[measured] C2H6O4N5 (P-1, Z = 2, 173 K, diffraction): unit cell volume = 321.3 Å³, or 9.45 Å³ per atom
[measured] LaAgSO (P4/nmm, Z = 2, diffraction): unit cell volume = 148.3 Å³, or 18.53 Å³ per atom
[measured] Co2MnSn (L2_1 (Heusler), Fm-3m, 16 atoms per cell): unit cell volume = 214.8 Å³, or 13.43 Å³ per atom
[measured] Cs2Ga2B2O7 (P21/c, Z = 4, 295 K, diffraction): unit cell volume = 844.8 Å³, or 16.25 Å³ per atom
[measured] Ca5(PO4)3F (fluorapatite, P63/m, 42 atoms per cell, X-ray diffraction): unit cell volume = 523.1 Å³, or 12.45 Å³ per atom
[measured] Rb2Pd3Se4 (Fddd, 72 atoms per cell, powder X-ray diffraction): unit cell volume = 1906 Å³, or 26.48 Å³ per atom
[measured] Ca3Al2Si3O12 (Ia-3d, Z = 8, 298 K, diffraction): unit cell volume = 1662 Å³, or 10.39 Å³ per atom
[measured] ThSn2 (Cmcm, 12 atoms per cell, diffraction): unit cell volume = 333.5 Å³, or 27.79 Å³ per atom
[measured] TlEr3C (cubic antiperovskite, Pm-3m, Z = 1): unit cell volume = 112.7 Å³, or 22.54 Å³ per atom
[measured] La5Sb3 (D8_8, P63/mcm, 16 atoms per cell): unit cell volume = 508.7 Å³, or 31.80 Å³ per atom
[measured] TiH2 (CaF2 type, Fm-3m, 12 atoms per cell): unit cell volume = 88.36 Å³, or 7.36 Å³ per atom
[measured] Fe3C (Pnma, Z = 4, 60 K, diffraction): unit cell volume = 154.6 Å³, or 9.66 Å³ per atom
[measured] ZnO (Fm-3m, 8 atoms per cell, powder, energy-dispersive synchrotron X-ray diffraction): unit cell volume = 78.4 Å³, or 9.80 Å³ per atom
[measured] CaZn2P2 (P-3m1, 5 atoms per cell, diffraction): unit cell volume = 96.53 Å³, or 19.31 Å³ per atom
[measured] AsS2NF10 (Pbca, Z = 8, diffraction): unit cell volume = 1778 Å³, or 15.87 Å³ per atom
[measured] K2PO3F (Pnma, Z = 4, diffraction): unit cell volume = 456.2 Å³, or 16.29 Å³ per atom